Calculated properties

Y5PdIn4 [P4/mmm] by PET-OMAD-S (machine-learned potential) => shear modulus (Hill average) 25.76 GPa, Young's modulus (Hill average) 68.02 GPa, elastic constant C11 86.05 GPa, elastic constant C12 42.13 GPa, elastic constant C13 57.91 GPa, elastic constant C33 80.77 GPa
orthorhombic tantalum vanadium carbide (TaVC2) [Pmmn] by MACE-MPA-0 (machine-learned potential) => shear modulus (Hill average) 185.0 GPa, Young's modulus (Hill average) 464.4 GPa, Poisson's ratio (Hill average) 0.255, longitudinal speed of sound in a polycrystal 7.345 km/s, transverse speed of sound in a polycrystal 4.210 km/s, elastic Debye temperature 642.5 K
L12 Pd3V by MEAM (force field) => shear modulus (Hill average) 64.38 GPa, Young's modulus (Hill average) 176.1 GPa, elastic constant C11 271.2 GPa, elastic constant C12 196.4 GPa, elastic constant C44 92.62 GPa, Poisson's ratio (Hill average) 0.367 [expt.: Pd3V (I4/mmm): shear modulus = 75.5 GPa (ultrasonic sound velocities at 10 MHz)]
monoclinic InNaSTe [Cc] by MACE-MPA-0 (machine-learned potential) => shear modulus (Hill average) 7.63 GPa, Young's modulus (Hill average) 20.76 GPa, Poisson's ratio (Hill average) 0.360, longitudinal speed of sound in a polycrystal 3.029 km/s, transverse speed of sound in a polycrystal 1.416 km/s, elastic Debye temperature 148.8 K